Formula & Symmetry & Case & Theory & Remark & Result & experiment \\
\hline
Zr(PO4)F & C2/c & Pm on Zr's site & DFT-HSE06 & further charges may be stable; 4f levels left out & charge-state transition level (0/-) referenced to the VBM 0.93 eV; charge-state transition level (0/-) under the CBM 5.20 eV & - \\
NbRh$_3$In$_2$ & P4/mmm & - & DFT-r2SCAN & - & In 5p electron count per atom (filled states) 2.1; occupied In 5p band centre relative to E$_F$ -4.12 eV & - \\
alpha-PbO2-type SnO2 & Pbcn & +1.6% biaxial strain in the (001) plane & DFT-r2SCAN & - & maximum first-shell O–neighbour separation r$_{max}$ 2.132 Å; lattice strain perpendicular to the (001) planes -1.310 % & - \\
two-layer Ta$_2$CS$_2$ & - & - & r2SCAN+rVV10 & this method failed a lab check: work of separation & ideal work of separation 0.389 J/m² & - \\
AgCd$_2$AlTe$_4$ & I$\bar{4}$2m & - & DFT-r2SCAN & - & V/N 33 Å^3/atom & - \\
LuYO2(O2) & Cm & - & DFT-r2SCAN & signs depend on the cell's orientation & EO coefficient r51 0.09 pm/V; EO coefficient r62 0.07 pm/V; EO coefficient r31 0.03 pm/V; EO coefficient r23 0.02 pm/V & - \\
Ir$_2$WAl & P4/mmm & - & DFT-r2SCAN & - & bulk modulus B 303 GPa & - \\
FeCo$_4$ & I4/mmm & - & DFT-r2SCAN & - & magnetization M 2.1 μB/atom & Fe0.2Co0.8 (alloy): saturation moment per atom = 1.95 μB \\
CaMgP$_2$Se$_6$ & R3 & holes & r2SCAN+SOC & - & largest ratio of power factor to scattering time at 300 K 12 ×10¹⁰ W/(m K² s); largest ratio of power factor to scattering time at 600 K 17 ×10¹⁰ W/(m K² s); largest ratio of power factor to scattering time at 900 K 22 ×10¹⁰ W/(m K² s) & - \\
SbSe & Imm2 & electrons & HSE06+SOC & - & Seebeck coefficient α for a doping density of 1e+18/cm³ at 900 K -8 μV/K; Seebeck coefficient α for a doping density of 1e+19/cm³ at 900 K -30 μV/K; Seebeck coefficient α for a doping density of 1e+20/cm³ at 900 K -157 μV/K; Seebeck coefficient α for a doping density of 1e+21/cm³ at 900 K -80 μV/K & - \\
ZrTiO$_4$ (zirconium titanate) & P1 & - & DFT-HSE06 & - & calculated smallest direct gap 4.41 eV; calculated band gap with SOC 4.40 eV & ZrTiO4 (alloy, Pbcn): band gap = 3.65 eV (diffuse reflectance at room temperature) \\
Y2AgAl & P4/mmm & - & DFT-r2SCAN & - & DOS(E$_F$) 0.56 per eV per atom & - \\